Calculated properties

r2SCAN predicts that GaTaO<sub>4</sub> (space group Cmmm) has a Raman shift of the strongest line of 643 1/cm, a percentage share of the strongest Raman line in the spectrum's area of 29, a Raman scattering efficiency S of the strongest mode of 100 ×10⁻⁹ per cm per sr, a Raman scattering efficiency integrated over the whole spectrum of 360 ×10⁻⁹ per cm per sr and an average high-frequency dielectric constant ε<sub>∞</sub> of 4.68.
r2SCAN predicts that BaBi<sub>2</sub>O<sub>6</sub> (space group P-31m) has a Raman shift of the strongest line of 574 1/cm, a percentage share of the strongest Raman line in the spectrum's area of 76, a Raman scattering efficiency S of the strongest mode of 830 ×10⁻⁹ per cm per sr, a Raman scattering efficiency integrated over the whole spectrum of 1100 ×10⁻⁹ per cm per sr and an average high-frequency dielectric constant ε<sub>∞</sub> of 3.97.
r2SCAN gives Bi12SiO20 (space group I23) a Raman shift of the strongest line of 332 1/cm, a percentage share of the strongest Raman line in the spectrum's area of 20, a Raman scattering efficiency S of the strongest mode of 620 ×10⁻⁹ per cm per sr, a Raman scattering efficiency integrated over the whole spectrum of 3100 ×10⁻⁹ per cm per sr and an average high-frequency dielectric constant ε<sub>∞</sub> of 5.63. In the lab, it shows an electronic permittivity of 5.7 (long-wavelength limit of the refractive index squared).
r2SCAN gives Ag<sub>2</sub>CdSiTeS<sub>3</sub> (space group Cm) a Raman shift of the strongest line of 220 1/cm, a percentage share of the strongest Raman line in the spectrum's area of 22, a Raman scattering efficiency S of the strongest mode of 1000 ×10⁻⁹ per cm per sr, a Raman scattering efficiency integrated over the whole spectrum of 4500 ×10⁻⁹ per cm per sr and an average high-frequency dielectric constant ε<sub>∞</sub> of 6.68.
r2SCAN gives Rb2TiSi6O15 (space group Cc) a Raman shift of the strongest line of 181 1/cm, a percentage share of the strongest Raman line in the spectrum's area of 8, a Raman scattering efficiency S of the strongest mode of 13 ×10⁻⁹ per cm per sr, a Raman scattering efficiency integrated over the whole spectrum of 160 ×10⁻⁹ per cm per sr and an average high-frequency dielectric constant ε<sub>∞</sub> of 2.64.
r2SCAN+rVV10 and r2SCAN gives Cs2Te3 (space group Cmc21) a Raman shift of the strongest line of 151 1/cm, a percentage share of the strongest Raman line in the spectrum's area of 47, a Raman scattering efficiency S of the strongest mode of 140000 ×10⁻⁹ per cm per sr, a Raman scattering efficiency integrated over the whole spectrum of 310000 ×10⁻⁹ per cm per sr and an average high-frequency dielectric constant ε<sub>∞</sub> of 7.49.
r2SCAN gives K2NaAlF6 (space group Fm-3m) a Raman shift of the strongest line of 560 1/cm, a percentage share of the strongest Raman line in the spectrum's area of 60, a Raman scattering efficiency S of the strongest mode of 5.0 ×10⁻⁹ per cm per sr, a Raman scattering efficiency integrated over the whole spectrum of 8.4 ×10⁻⁹ per cm per sr and an average high-frequency dielectric constant ε<sub>∞</sub> of 1.95.
r2SCAN predicts that ZnSnAsP (space group Cc) has a Raman shift of the strongest line of 209 1/cm, a percentage share of the strongest Raman line in the spectrum's area of 26, a Raman scattering efficiency S of the strongest mode of 7100 ×10⁻⁹ per cm per sr, a Raman scattering efficiency integrated over the whole spectrum of 27000 ×10⁻⁹ per cm per sr and an average high-frequency dielectric constant ε<sub>∞</sub> of 11.92.
r2SCAN predicts that MgZn<sub>2</sub>MoN<sub>4</sub> (space group I-42m) has a Raman shift of the strongest line of 860 1/cm, a percentage share of the strongest Raman line in the spectrum's area of 73, a Raman scattering efficiency S of the strongest mode of 1800 ×10⁻⁹ per cm per sr, a Raman scattering efficiency integrated over the whole spectrum of 2500 ×10⁻⁹ per cm per sr and an average high-frequency dielectric constant ε<sub>∞</sub> of 6.45.
r2SCAN predicts that YAg<sub>3</sub>P<sub>2</sub>S<sub>8</sub> (space group C2/c) has a Raman shift of the strongest line of 413 1/cm, a percentage share of the strongest Raman line in the spectrum's area of 35, a Raman scattering efficiency S of the strongest mode of 1300 ×10⁻⁹ per cm per sr, a Raman scattering efficiency integrated over the whole spectrum of 3700 ×10⁻⁹ per cm per sr and an average high-frequency dielectric constant ε<sub>∞</sub> of 5.65.
r2SCAN gives Ca<sub>3</sub>(BH<sub>4</sub>)<sub>3</sub>(BO<sub>3</sub>) (space group Cmc2<sub>1</sub>) a Raman shift of the strongest line of 2374 1/cm, a percentage share of the strongest Raman line in the spectrum's area of 37, a Raman scattering efficiency S of the strongest mode of 200 ×10⁻⁹ per cm per sr, a Raman scattering efficiency integrated over the whole spectrum of 540 ×10⁻⁹ per cm per sr and an average high-frequency dielectric constant ε<sub>∞</sub> of 2.85.
r2SCAN+rVV10 and r2SCAN gives ScAlSe3 (space group Ama2, no. 40) a Raman shift of the strongest line of 81 1/cm, a percentage share of the strongest Raman line in the spectrum's area of 21, a Raman scattering efficiency S of the strongest mode of 740 ×10⁻⁹ per cm per sr, a Raman scattering efficiency integrated over the whole spectrum of 3400 ×10⁻⁹ per cm per sr and an average high-frequency dielectric constant ε<sub>∞</sub> of 5.92.
r2SCAN+rVV10 and r2SCAN predicts that AgGaGeSe4 (space group I-4) has a Raman shift of the strongest line of 178 1/cm, a percentage share of the strongest Raman line in the spectrum's area of 29, a Raman scattering efficiency S of the strongest mode of 4900 ×10⁻⁹ per cm per sr, a Raman scattering efficiency integrated over the whole spectrum of 17000 ×10⁻⁹ per cm per sr and an average high-frequency dielectric constant ε<sub>∞</sub> of 7.71.
r2SCAN gives Al<sub>5</sub>C<sub>3</sub>N (space group P6<sub>3</sub>mc) a Raman shift of the strongest line of 892 1/cm, a percentage share of the strongest Raman line in the spectrum's area of 57, a Raman scattering efficiency S of the strongest mode of 1000 ×10⁻⁹ per cm per sr, a Raman scattering efficiency integrated over the whole spectrum of 1800 ×10⁻⁹ per cm per sr and an average high-frequency dielectric constant ε<sub>∞</sub> of 6.48.
r2SCAN+rVV10 and r2SCAN gives Sr<sub>4</sub>GeSe<sub>5</sub> (space group I4) a Raman shift of the strongest line of 190 1/cm, a percentage share of the strongest Raman line in the spectrum's area of 54, a Raman scattering efficiency S of the strongest mode of 1100 ×10⁻⁹ per cm per sr, a Raman scattering efficiency integrated over the whole spectrum of 2100 ×10⁻⁹ per cm per sr and an average high-frequency dielectric constant ε<sub>∞</sub> of 5.78.
r2SCAN gives CaZn2WN4 (space group Pmn21) a Raman shift of the strongest line of 911 1/cm, a percentage share of the strongest Raman line in the spectrum's area of 44, a Raman scattering efficiency S of the strongest mode of 710 ×10⁻⁹ per cm per sr, a Raman scattering efficiency integrated over the whole spectrum of 1600 ×10⁻⁹ per cm per sr and an average high-frequency dielectric constant ε<sub>∞</sub> of 5.89.
r2SCAN gives ScIn(BO<sub>3</sub>)<sub>2</sub> (space group R-3) a Raman shift of the strongest line of 376 1/cm, a percentage share of the strongest Raman line in the spectrum's area of 43, a Raman scattering efficiency S of the strongest mode of 67 ×10⁻⁹ per cm per sr, a Raman scattering efficiency integrated over the whole spectrum of 150 ×10⁻⁹ per cm per sr and an average high-frequency dielectric constant ε<sub>∞</sub> of 3.54.
r2SCAN predicts that CaSnO<sub>2</sub>S (space group P4mm) has a Raman shift of the strongest line of 423 1/cm, a percentage share of the strongest Raman line in the spectrum's area of 42, a Raman scattering efficiency S of the strongest mode of 370 ×10⁻⁹ per cm per sr, a Raman scattering efficiency integrated over the whole spectrum of 880 ×10⁻⁹ per cm per sr and an average high-frequency dielectric constant ε<sub>∞</sub> of 4.45.